First-principles data

Formula & Symmetry & Case & Theory & Remark & Result & observed \\
\hline
Li$_4$CuAsBrCl & Imm2 & - & DD-PBE0 & - & theoretical smallest valence-to-conduction band gap at the same k-point 2.615 eV & - \\
(010) Bi$_2$Se$_2$Te surface & Immm & 8.7 Å thick film & HSE06 & - & theoretical smallest valence-to-conduction band gap at the same k-point 0.818 eV & bulk Bi2Se2Te (alloy, R-3m): band gap = 0.25 eV (ARPES at 10-80 K) \\
sinoite (Si$_2$N$_2$O) & - & +1.6% (100) biaxial strain, out-of-plane dimension fixed & evGW0@PBEsol & - & theoretical smallest valence-to-conduction band gap at the same k-point 6.995 eV & - \\
AuCuO & P2$_1$/m & -1% biaxial strain parallel to (100) & HSEsol & - & theoretical smallest valence-to-conduction band gap at the same k-point 1.420 eV & - \\
Mg$_2$Zn$_3$Se$_5$ & I4/mmm & - & HSE06 & doubtful & theoretical smallest valence-to-conduction band gap at the same k-point 1.253 eV & - \\
C$_7$H$_8$N$_4$S & P2$_1$ & - & HSE06+D3(BJ) & - & theoretical smallest valence-to-conduction band gap at the same k-point 3.829 eV; hole effective mass m$_h$* harmonically averaged over directions 5.102 m_e & - \\
ZnPbF$_6$ & R$\bar{3}$ & - & GW (G0W0@r2SCAN) & - & theoretical smallest valence-to-conduction band gap at the same k-point 5.155 eV & - \\
HfZrPtSe$_6$ & P3m1 & - & sX-LDA & doubtful: the gap is so narrow that the bands may be crossed or inverted & theoretical smallest valence-to-conduction band gap at the same k-point 1.083 eV & - \\